When Y₂InN [P6₃/mmc] is calculated with r2SCAN, the energy above hull is 100 meV/atom, the cohesive energy is 5.06 eV/atom, the states at Fermi level is 0.53 per eV per atom, the unenhanced Sommerfeld coefficient is 5.04 mJ/(mol K²) and the density is 6.00 g/cm³.

We ran r2SCAN on ScHf₃Ge₄ [Pm] and found that its energy above hull is 9 meV/atom, its cohesive energy is 5.56 eV/atom, its states at Fermi level is 0.43 per eV per atom, its unenhanced Sommerfeld coefficient is 8.16 mJ/(mol K²), its density is 9.86 g/cm³ and its formation energy with spin-orbit coupling is -0.734 eV/atom.

We ran r2SCAN on GdOs₂Si₂ [I4/mmm] and found that its energy above hull is 0.0 meV/atom, its cohesive energy is 6.68 eV/atom, its states at Fermi level is 0.54 per eV per atom, its unenhanced Sommerfeld coefficient is 6.35 mJ/(mol K²), its density is 11.7 g/cm³ and its formation energy with spin-orbit coupling is -0.746 eV/atom.

We ran r2SCAN on TiVGaC [P6̄m2] and found that its energy above hull is 5 meV/atom, its cohesive energy is 5.67 eV/atom, its states at Fermi level is 0.46 per eV per atom, its unenhanced Sommerfeld coefficient is 4.40 mJ/(mol K²) and its density is 5.96 g/cm³.

When Cu₁₁Sb₃ [Amm2] is calculated with r2SCAN, the energy above hull is 86 meV/atom, the cohesive energy is 3.52 eV/atom, the states at Fermi level is 0.21 per eV per atom, the unenhanced Sommerfeld coefficient is 7.0 mJ/(mol K²), the density is 9.03 g/cm³ and the formation energy with spin-orbit coupling is 0.089 eV/atom.

When TiCoPtZn [F-43m] is calculated with r2SCAN, the energy above hull is 0.0 meV/atom, the cohesive energy is 4.78 eV/atom, the states at Fermi level is 0.32 per eV per atom, the unenhanced Sommerfeld coefficient is 3.00 mJ/(mol K²), the density is 11.09 g/cm³ and the formation energy with spin-orbit coupling is -0.633 eV/atom.

When Sc₅Ag₃ [P4/mmm] is calculated with r2SCAN, the energy above hull is 25 meV/atom, the cohesive energy is 3.78 eV/atom, the states at Fermi level is 0.68 per eV per atom, the unenhanced Sommerfeld coefficient is 12.88 mJ/(mol K²) and the density is 5.37 g/cm³.

When VCo₅Al₄ [P4/mmm] is calculated with r2SCAN, the energy above hull is 39 meV/atom, the cohesive energy is 4.73 eV/atom, the states at Fermi level is 0.46 per eV per atom, the unenhanced Sommerfeld coefficient is 10.9 mJ/(mol K²) and the density is 6.51 g/cm³.

We ran r2SCAN on Ti₂VSb [Ama2] and found that its energy above hull is 47 meV/atom, its cohesive energy is 4.51 eV/atom, its states at Fermi level is 1.02 per eV per atom, its unenhanced Sommerfeld coefficient is 9.64 mJ/(mol K²), its density is 6.58 g/cm³ and its formation energy with spin-orbit coupling is -0.365 eV/atom.

When Co8Pt3 [C2/m] is calculated with r2SCAN, the energy above hull is 54 meV/atom, the cohesive energy is 5.05 eV/atom, the states at Fermi level is 0.79 per eV per atom, the unenhanced Sommerfeld coefficient is 20.6 mJ/(mol K²), the density is 13.06 g/cm³ and the formation energy with spin-orbit coupling is -0.061 eV/atom.

When RhZnIn₂ [P6₃/mmc] is calculated with r2SCAN, the energy above hull is 60 meV/atom, the cohesive energy is 3.26 eV/atom, the states at Fermi level is 0.21 per eV per atom, the unenhanced Sommerfeld coefficient is 2.00 mJ/(mol K²) and the density is 9.04 g/cm³.

We ran r2SCAN on Ba₃Ga₂Al₂ [Immm] and found that its energy above hull is 51 meV/atom, its cohesive energy is 3.09 eV/atom, its states at Fermi level is 0.82 per eV per atom, its unenhanced Sommerfeld coefficient is 13.44 mJ/(mol K²) and its density is 4.25 g/cm³.

We ran r2SCAN on V₂Fe₂Co₂GaAl [P4̄m2] and found that its energy above hull is 23 meV/atom, its cohesive energy is 4.61 eV/atom, its states at Fermi level is 0.35 per eV per atom, its unenhanced Sommerfeld coefficient is 6.64 mJ/(mol K²) and its density is 7.52 g/cm³.

We ran r2SCAN on Fe₃PdPt₆ [P2₁/m] and found that its energy above hull is 20 meV/atom, its cohesive energy is 5.49 eV/atom, its states at Fermi level is 0.64 per eV per atom, its unenhanced Sommerfeld coefficient is 15.1 mJ/(mol K²), its density is 16.57 g/cm³ and its formation energy with spin-orbit coupling is -0.255 eV/atom.

When Pt₂Sn₅ [R3̄m] is calculated with r2SCAN, the energy above hull is 67 meV/atom, the cohesive energy is 4.26 eV/atom, the states at Fermi level is 0.36 per eV per atom, the unenhanced Sommerfeld coefficient is 5.88 mJ/(mol K²), the density is 9.82 g/cm³ and the formation energy with spin-orbit coupling is -0.286 eV/atom.

When Cs2YMg3F12 [R-3m] is calculated with r2SCAN, the energy above hull is 51 meV/atom, the cohesive energy is 4.72 eV/atom, the states at Fermi level is 0.51 per eV per atom, the unenhanced Sommerfeld coefficient is 21.4 mJ/(mol K²) and the density is 3.65 g/cm³.

When La₂RhAl₃ [P6₃/mmc] is calculated with r2SCAN, the energy above hull is 28 meV/atom, the cohesive energy is 4.70 eV/atom, the states at Fermi level is 0.68 per eV per atom, the unenhanced Sommerfeld coefficient is 9.60 mJ/(mol K²) and the density is 6.02 g/cm³.

When SrLaNiO4 [Cmcm] is calculated with r²SCAN+U, the energy above hull is 9 meV/atom, the states at Fermi level is 0.11 per eV per atom, the unenhanced Sommerfeld coefficient is 1.89 mJ/(mol K²) and the density is 6.37 g/cm³.

We ran r2SCAN on Cu₉Ta₁₆O₄₈ [Fmmm] and found that its energy above hull is 4 meV/atom, its cohesive energy is 6.63 eV/atom, its states at Fermi level is 0.20 per eV per atom, its unenhanced Sommerfeld coefficient is 34.3 mJ/(mol K²), its density is 8.24 g/cm³ and its formation energy with spin-orbit coupling is -2.533 eV/atom.

When Hf₄Zr₂Ga₃N₃ [C2/c] is calculated with r2SCAN, the energy above hull is 64 meV/atom, the cohesive energy is 6.21 eV/atom, the states at Fermi level is 0.33 per eV per atom, the unenhanced Sommerfeld coefficient is 9.2 mJ/(mol K²), the density is 10.18 g/cm³ and the formation energy with spin-orbit coupling is -1.237 eV/atom.

We ran r2SCAN on La₅CoAu₂N [Cmc2₁] and found that its energy above hull is 70 meV/atom, its cohesive energy is 4.72 eV/atom, its states at Fermi level is 0.66 per eV per atom, its unenhanced Sommerfeld coefficient is 14.04 mJ/(mol K²), its density is 7.85 g/cm³ and its formation energy with spin-orbit coupling is -0.728 eV/atom.

We ran r2SCAN on ScZrIr [Pnma] and found that its energy above hull is 0.0 meV/atom, its cohesive energy is 6.45 eV/atom, its states at Fermi level is 0.89 per eV per atom, its unenhanced Sommerfeld coefficient is 6.30 mJ/(mol K²), its density is 8.93 g/cm³ and its formation energy with spin-orbit coupling is -0.837 eV/atom.

We ran r²SCAN+U on Cu₃TiF₈ [C222] and found that its energy above hull is 148 meV/atom, its states at Fermi level is 0.45 per eV per atom, its unenhanced Sommerfeld coefficient is 12.7 mJ/(mol K²) and its density is 3.92 g/cm³.

We ran r2SCAN on Sr₃Pt₂Ge₄ [C2/m] and found that its energy above hull is 17 meV/atom, its cohesive energy is 4.45 eV/atom, its states at Fermi level is 0.31 per eV per atom, its unenhanced Sommerfeld coefficient is 6.48 mJ/(mol K²), its density is 7.08 g/cm³ and its formation energy with spin-orbit coupling is -0.853 eV/atom.

When BaCa₂Zn₂ [P2₁/m] is calculated with r2SCAN, the energy above hull is 75 meV/atom, the cohesive energy is 1.96 eV/atom, the states at Fermi level is 0.86 per eV per atom, the unenhanced Sommerfeld coefficient is 10.10 mJ/(mol K²) and the density is 3.44 g/cm³.

We ran r2SCAN on HfRhGa₂ [Cmcm] and found that its energy above hull is 34 meV/atom, its cohesive energy is 5.09 eV/atom, its states at Fermi level is 0.39 per eV per atom, its unenhanced Sommerfeld coefficient is 3.68 mJ/(mol K²), its density is 10.81 g/cm³ and its formation energy with spin-orbit coupling is -0.721 eV/atom.

When Zr₃RhAu₂Al₃ [P6̄2m] is calculated with r2SCAN, the energy above hull is 0.0 meV/atom, the cohesive energy is 5.29 eV/atom, the states at Fermi level is 0.44 per eV per atom, the unenhanced Sommerfeld coefficient is 9.45 mJ/(mol K²), the density is 8.69 g/cm³ and the formation energy with spin-orbit coupling is -0.859 eV/atom.

We ran r2SCAN on ruthenium oxide (RuO2) [Pbcn] and found that its energy above hull is 49 meV/atom, its cohesive energy is 5.14 eV/atom, its states at Fermi level is 0.21 per eV per atom, its unenhanced Sommerfeld coefficient is 1.47 mJ/(mol K²) and its density is 7.12 g/cm³. In experiments on RuO2 (P42/mnm), the cohesive energy is 5.02 eV per atom (heats of formation) and the Sommerfeld coefficient is 5.13 mJ/(mol K²) (from 1.1 to 10 K, from the heat capacity, on a single crystal). In experiments on RuO2 (tetragonal, P42/mnm), the density is 6.97 g/cm³ (relative density).

When Sc₂MgAg [P4/mmm] is calculated with r2SCAN, the energy above hull is 19 meV/atom, the cohesive energy is 3.30 eV/atom, the states at Fermi level is 0.42 per eV per atom, the unenhanced Sommerfeld coefficient is 3.96 mJ/(mol K²) and the density is 4.36 g/cm³.

We ran r²SCAN+rVV10 on In₈GaBi₆ [R3̄] and found that its energy above hull is 82 meV/atom, its cohesive energy is 2.58 eV/atom, its states at Fermi level is 0.33 per eV per atom, its unenhanced Sommerfeld coefficient is 11.6 mJ/(mol K²), its density is 7.92 g/cm³ and its formation energy with spin-orbit coupling is 0.073 eV/atom.

We ran r2SCAN on Mg₃Rh₂AgIn₃ [P6̄2m] and found that its energy above hull is 82 meV/atom, its cohesive energy is 3.22 eV/atom, its states at Fermi level is 0.40 per eV per atom, its unenhanced Sommerfeld coefficient is 8.37 mJ/(mol K²) and its density is 7.45 g/cm³.

We ran r2SCAN on Mg5Sn6 [C2/m] and found that its energy above hull is 136 meV/atom, its cohesive energy is 2.60 eV/atom, its states at Fermi level is 0.37 per eV per atom, its unenhanced Sommerfeld coefficient is 9.5 mJ/(mol K²), its density is 5.03 g/cm³ and its formation energy with spin-orbit coupling is -0.042 eV/atom.